Calculated properties

r2SCAN+rVV10 gives hexagonal ZnIn2S4 (#164) a convex hull distance ΔE_hull of 83 meV/atom, an E_coh of 3.51 eV/atom and a ρ of 4.34 g/cm³. As measured, ZnIn2S4 ((III)a layered polytype, R3m) has a density of 4.38 g/cm³. v2-sregTM gives Ta substituting for W in WAs2 (C2/m) (25% Ta) a density of states within about 0.4 eV of the Fermi energy of 0.434 states/eV per atom. r2SCAN+rVV10 predicts that amorphous Ti53Ta36Al11 oxide (remark: a learned potential made the glass) has a mass density of 5.37 g/cm³. r2SCAN with HSE06 band edges predicts that antisite S on the Zn sublattice in Dy2ZnS4 (#62) has a PL FWHM (300 K, electron capture, initial charge -1) of 0.45 eV. r2SCAN+rVV10 gives CeYGeCl2 (#156) a m_e* (∥ ab) of 0.32 m₀ and an electron mass parallel to the c-axis of 0.93 m₀. r2SCAN on a learned potential's paths predicts that v(Ag) migration in delafossite AgInO2 (ion charge: 1, path: the easiest) has an E_m of 0.46 eV. optB88-vdW gives La2Ru2PbSi (#99) a density of states within about 0.2 eV of the Fermi energy of 0.888 states/eV per atom. r2SCAN+rVV10 predicts that MgGaAlS4 (#82) has a ρ of 2.71 g/cm³, an energy relative to competing phases of 19 meV/atom and an E_coh of 4.22 eV/atom. DFT-r2SCAN predicts that Hf3TaAl2C2 (#156) has an interband imaginary permittivity ε″ at 3 eV of 15 and an interband imaginary permittivity ε″ at 5 eV of 9.2. DFT-r2SCAN predicts that MgNbRuIn (#216) (remark: without LO-TO splitting) has an ω_max(Γ) of 313 cm^-1. r2SCAN+rVV10 gives Cs2AsH (#63) a volume of 40.0 Å³/atom. DFT-r2SCAN gives Al-site Sn in glassy LaAlO (atomic ratio La:Al:O = 20:20:60) (mean value for the sites sampled) (remark: the same calculation in HSE06 failed its lab check; a learned potential made the glass) a (+/0) donor level above the valence band of 2.54 eV, a (0/-) acceptor level above the valence band of 1.79 eV and a (+/-) transition level above the valence band of 2.17 eV. r2SCAN+rVV10 gives Sn3P2Se6 (#147) (remark: has imaginary modes) a most imaginary phonon frequency of -20 cm^-1. PET-OMat-S (machine-learned potential) gives Sr2Pd2Au2Si3Ge (#5) a bulk elastic modulus of 82 GPa. DFT-r2SCAN gives L10 TiIr(001) (terminated by half a layer of Ti, with Ir beneath) a γ_surf of 2.62 J m-2. MACE-MPA-0 (machine-learned potential) predicts that Ir3B2 (#74) (-1.5% strain along [001], no Poisson relaxation) has an energy relative to the unstrained structure of 4.208 meV/atom and a uniaxial stress (+ tensile, − compressive) of -7.734 GPa. DFT-r2SCAN predicts that InGe2NbO8 (#119) has an energy offset between the first and second valence bands of 0.05 eV. DFT-r2SCAN predicts that Zr3Co2Ge3 (#63) has an orbital-resolved DOS at E_F for Zr 4d (eV⁻¹ per Zr atom) of 0.80, an orbital-resolved DOS at E_F for Co 3d (eV⁻¹ per Co atom) of 0.81, an orbital-resolved DOS at E_F for Ge 4s (eV⁻¹ per Ge atom) of 0.008 and an orbital-resolved DOS at E_F for Ge 4p (eV⁻¹ per Ge atom) of 0.11. r2SCAN+rVV10 gives CsBe2Cl5 (#5) a 5p-projected electron count per Cs site in the occupied bands of 6.0, a centroid of the occupied Cs 5p PDOS (E_VBM = 0) of -5.55 eV, a 3p-projected electron count per Cl site in the occupied bands of 5.4 and a centroid of the occupied Cl 3p PDOS (E_VBM = 0) of -1.44 eV. vdW-DF2 gives C15 HfV2 (remark: from a calculation that gave no moduli) a c11 of 133 GPa, a c12 of 137 GPa, a c13 of 137 GPa, a c33 of 133 GPa, a c44 of 0.1 GPa and a c66 of 0.1 GPa. Experimentally, HfV2 (Fd-3m) has a C11 of 128 GPa (Laves C15, 200 K), a C12 of 102 GPa (Laves C15, 200 K) and a C44 of 17 GPa (200 K, sound velocity). DFT-r2SCAN predicts that Sn as a dilute alloying solute in TiBi2 (#70) (remark: it replaces Bi; with a chemical potential of 0.0 eV for the replaced atom) has a dissolution energy from the elemental solute of -0.23 eV. DFT-r2SCAN predicts that VCoIr (#194) has a volume-normalised absorption cross-section of a small spherical particle in water over 400–700 nm of 5.9 μm²/μm³ and a volume-normalised absorption cross-section of a small spherical particle in water over 700–1350 nm of 2.1 μm²/μm³. r2SCAN with spin–orbit coupling predicts that Cs2CrAs2 (#72) has a Cr orbital moment for magnetization along the c axis of -0.033 μ_B. SCAN+rVV10 gives Ni3PdIn8 (#221) (remark: doubtful) a density of states within about 0.4 eV of the Fermi energy of 0.375 states/eV per atom.